Calculations on ZrCl2(0001) (R3m) deposited on Ho2O2Se(0001) (P-3m1) with r2SCAN+rVV10 with HSE06 band edges (remark: 4f levels left out) yield a valence-band offset (ZrCl2 minus Ho2O2Se) of 0.425 eV and a conduction-band offset (ZrCl2 minus Ho2O2Se) of -1.17 eV.
With r2SCAN+U, we obtain for monoclinic F7Fe6O5 (No. 5) a dNN(Fe–O) of 1.84 angstrom and a dNN(Fe–F) of 1.98 angstrom.
Calculations on monoclinic At2Br3Fr6 (No. 12) with r2SCAN+rVV10 yield a volume of 60.5 Å3/atom.
Calculations on AgAuI2Cl2 (C2/c) with r2SCAN+rVV10 yield a principal EFG component Vzz at the Ag site of -4.84 ×10²¹ V/m², a ηQ(Ag) of 0.48, a principal EFG component Vzz at the I site of 72.0 ×10²¹ V/m², a ηQ(I) of 0.32, an I quadrupolar coupling constant CQ (absolute value) of 1198 MHz and a highest zero-field quadrupole resonance frequency of the I nuclei of 352 MHz.
With r²SCAN, we obtain for orthorhombic MgPdF4 (magnesium palladium fluoride) (No. 65) a C44 of 50.9 GPa, a C55 of 19.2 GPa and a C66 of 8.5 GPa.
Calculations on orthorhombic IrAuB (iridium gold boride) (No. 70) with r²SCAN yield a principal EFG component Vzz at the B site of 1.22 ×10²¹ V/m², a ηQ(B) of 0.75, a B quadrupolar coupling constant CQ (absolute value) of 1.20 MHz and a highest zero-field quadrupole resonance frequency of the B nuclei of 0.654 MHz.
Calculations on trigonal Mg2CdO3 (magnesium cadmium oxide) (No. 164) with r²SCAN yield a formation energy of -2.35 eV per atom.
Calculations on O-terminated diamond(001) with a Eu overlayer with r2SCAN with HSE06 band edges (remark: this method failed its lab check) yield a φBn of 3.31 eV and a φBp of 1.99 eV.
With MPB, on r2SCAN with the gap of HSE06, we obtain for CuCd2InS4 (Cm) a min. pitch of two adjacent waveguides operating at 1310 nm of 1304 nm.
With r2SCAN shifted to the HSE06 gap, we obtain for Na3Sc3ZrS8 (R-3m) a zero-frequency electronic refractive index of 2.40, a high-frequency dielectric constant ε∞ of 5.77, a real part of the complex refractive index at 589 nm of 2.60, a double refraction at long wavelengths of 0.229, a birefringence Δn at 589 nm of 0.329 and a direct optical absorption onset E_onset at 1 μm⁻¹ of 2.64 eV.
With LDA, we obtain for orthorhombic Al2STe2 (No. 44) a harmonic mean of the directional hole effective masses of 0.554 m₀.
Calculations on Si(110) with a NiSi overlayer, with segregated Zr with r2SCAN with HSE06 band edges (remark: this method failed its lab check) yield a φBn of 0.42 eV and a φBp of 0.70 eV.
With r2SCAN with spin–orbit coupling, we obtain for negative charge carriers (e⁻) in tetragonal Ba2FInO3 (No. 129) a thermopower S with 1e+18 carriers/cm³ at 300 K of -380 μV K⁻¹, a thermopower S with 1e+19 carriers/cm³ at 300 K of -192 μV K⁻¹ and a thermopower S with 1e+20 carriers/cm³ at 300 K of -59 μV K⁻¹.
Calculations on MnAl2I2Cl6 (C2/m) with r2SCAN+U+rVV10 yield a Mn 3d orbital occupancy per atom of 5.2, a mean energy of the filled manganese 3d states measured from the valence band edge of -3.25 eV, an Al 3p orbital occupancy per atom of 1.5, an I 5p orbital occupancy per atom of 5.3, a mean energy of the filled iodine 5p states measured from the valence band edge of -1.13 eV and a Cl 3p orbital occupancy per atom of 5.5.
Calculations on trigonal TiTa3Al2C2 (titanium tantalum aluminum carbide) (No. 156) with r²SCAN yield an unscreened intraband plasma energy of 3.96 eV, a minimum principal-axis bare plasma energy ħω_p,min of 2.14 eV, an energy of the lowest-lying plasmon of 20.25 eV, a percentage of solar radiation absorbed by an opaque slab of 48 %, a daylight transmittance of a 10 nm film of 31 % and a hyperbolic bandwidth of 0.00 eV.
Calculations on rhombohedral intermetallic Pt3Au2Ga2 (No. 166) with r²SCAN yield a Debye temperature derived from elastic moduli of 167.4 K.
Calculations on tetragonal intermetallic Hf5Fe3 (No. 123) with r²SCAN yield a Fermi-level density of states g(EF) in the presence of SOC of 0.64 per eV per atom and an E_coh with spin-orbit coupling of 5.55 eV per atom.
Calculations on trigonal intermetallic NiCu2 (No. 164) with r²SCAN yield a volume of 11.0 Å3/atom.
With r²SCAN, we obtain for Nb3WMn4 (Pmmm) an average Bader volume of Nb of 13.9 Å3, an average Bader volume of W of 16.6 Å3 and an average Bader volume of Mn of 13.3 Å3.
Calculations on Sn5TeSe4 (C2/m) with HSE06 with spin–orbit coupling yield a Seebeck coefficient S of the undoped material at 300 K along the principal axis of lowest conductivity of -32 μV K⁻¹, a Seebeck coefficient S of the undoped material at 600 K along the principal axis of lowest conductivity of -3 μV K⁻¹ and a Seebeck coefficient S of the undoped material at 900 K along the principal axis of lowest conductivity of -7 μV K⁻¹.
With r2SCAN+rVV10, we obtain for Sr6PN2 (R-3) a cohesive energy per atom of 3.48 eV per atom and a crystallographic density Dx of 3.31 g/cm³.
Calculations on rhombohedral CaIn2Sb2 (calcium indium antimonide) (No. 166) with r2SCAN+rVV10 yield an antimony 5p band centre (filled states only, Fermi level at zero) of -2.96 eV.
Calculations on Bi2S5 (P21) with r2SCAN+rVV10 yield a theoretical minimum vertical gap between the valence and conduction bands of 1.65 eV.
With r²SCAN, we obtain for monoclinic Cl3K2N3O5Os (No. 11) a formation energy of -0.95 eV per atom.
Calculations on trigonal Al3AsBP3 (No. 156) with r2SCAN+D3(BJ) (remark: doubtful) yield an average high-frequency dielectric constant of 8.363 and a polarization-averaged long-wavelength refractive index of 2.892.
In the lab, MnS (Fm-3m) shows a formation enthalpy of -51.2 kcal/mol (α, 298 K). With optB86b-vdW, we obtain for alpha-manganese sulfide a formation energy of -0.60 eV per atom.
Calculations on FeBO3(0001) (R-3c) with a PdSb2(111) (Pa-3) overlayer with r2SCAN+rVV10 yield a shortest interatomic distance across the interface of 2.19 angstrom.
Calculations on orthorhombic MoRu3P2 (molybdenum ruthenium phosphide) (No. 26) with r²SCAN yield a bulk resistivity times mean free path along the axis where the product is largest of 70.2 ×10⁻¹⁶ Ω m².
As measured, Gd2S3 (Pnma) has a = 7.342, b = 3.932, c = 15.284 Å (293 K, diffraction, on the paper's own axes) and a density of 6.187 g/cm³ (single crystal, X-ray). With GGA-PBEsol, we obtain for α-gadolinium sesquisulfide a length of lattice vector a of 7.243 angstrom, a cell parameter along the b axis of 3.897 angstrom, a c-axis lattice parameter of 15.06 angstrom, a crystallographic density Dx of 6.418 g/cm³, a mean nearest-neighbour distance of 2.738 angstrom and a smallest interatomic separation of 2.728 angstrom.
With HSE, we obtain for monoclinic CsRbMnBr4 (cesium rubidium manganese bromide) (No. 11) a maximum magnitude of the atomic-sphere moment μ(Mn) of 4.38 μB.
Calculations on monoclinic AsGe2Mg2P3 (No. 5) with r²SCAN yield a r2SCAN-BTE phonon thermal conductivity at 300 K, maximised over all directions of 18.80 W/m-K.
With r2SCAN with HSE06 band edges, we obtain for silicon on the tin site (Si_Sn) in tetragonal P4SiSnZn2 (No. 82) (at the defect's most favorable μ limit) an E_form (EF at midgap) of 0.14 eV.